DFT results

Ni3Rh2 (#71), +1.5% biaxial strain in the (001) plane / PBEsol / electronic DOS in a window of about ±0.2 eV centered on the Fermi energy 1.973 states/eV per atom / spin polarization near the Fermi level -0.76 % / energy relative to the unstrained structure 6.552 meV/atom / average in-plane stress (tensile positive) 6.042 GPa
HgCdS2 (Pna21), (110) surface, ending in HgS over CdS, from the bulk band edges / r2SCAN+rVV10 / surface electron affinity 5.22 eV
Fe6BSi2 (P-62m) / HISS / magnetization M 1.67 μB per atom
Hf4Pd (#139) / PBEsol+DMFT / largest long-lived d-shell local moment in the paramagnetic state 0.020 μB / max. instantaneous d moment 0.795 μB / quasiparticle mass enhancement 1.003
CuNiZr (#63) / r2SCAN / first-neighbor distance r(Cu–Cu) 2.49 angstrom / NN Ni–Cu separation 2.52 angstrom / NN Zr–Ni separation 2.65 angstrom
GeHf3O8 (#121), H_i center, in the growth that favours it most / r2SCAN with HSE06 band edges (remark: further charges may be stable) / defect formation energy at the valence band maximum (q = +1) -1.69 eV / defect formation energy at the valence band maximum (q = -1) 6.70 eV
Pd6ScTi (#123) / r2SCAN (remark: metallic, and in good metals electrons carry most of the heat) / bulk modulus divided by modulus of rigidity 2.28 / longitudinal speed of sound 5.30 km/s / transverse wave speed cT 2.79 km/s / vm 3.12 km/s / TD 375 K / minimum lattice thermal conductivity κ_min 0.99 W/mK
ordered Sn0.5Si0.5O2 (#119) / DD-r2SCANH / calculated band gap 5.65 eV
Sr4N2S (Cmcm) / r2SCAN shifted to the HSE06 gap / calculated absorption onset energy minus bandgap 0.33 eV / optical absorption edge at 10 μm⁻¹ (direct transitions only) 2.24 eV / absorption coefficient at 589 nm from direct transitions 5.3 per μm / theoretical maximum power conversion efficiency of a 0.5 μm thick solar cell from direct absorption 21.8 %
RhSm3 (#62) / r2SCAN / Rh-site Vzz 9.09 ×10²¹ V/m² / η of the EFG at Rh 0.57
MnSe4Ti (#12) / PBEsol (remark: doubtful: it includes the strain energy of another functional's geometry) / E_form -0.79 eV atom⁻¹
F9Fe2Sc (#164) / r2SCAN with spin–orbit coupling / magnetic anisotropy constant K -0.040 MJ/m³ / magnetic anisotropy energy (MAE) -0.023 meV per magnetic atom
NiTe2 (nickel ditelluride) (#58) / r2SCAN+rVV10 / E_form -0.18 eV atom⁻¹ [observed: NiTe2 (P-3m1): formation enthalpy = -21 kcal/mol (298 K)]
Co9Si2Sm (#141) / r2SCAN / V/N 12.4 Å^3/atom [observed: volume = 12.49 Å³/atom (diffraction)]
BiF5N2 (#71) / r2SCAN+rVV10 (remark: without LO-TO splitting) / ω_max(Γ) 2414 1/cm
BiCa2O6Sb (#11) / HSE06 / calculated minimum vertical gap between the valence and conduction bands 2.05 eV / calculated fundamental gap including spin–orbit effects 1.60 eV / calculated smallest same-k valence-to-conduction gap with SOC 1.92 eV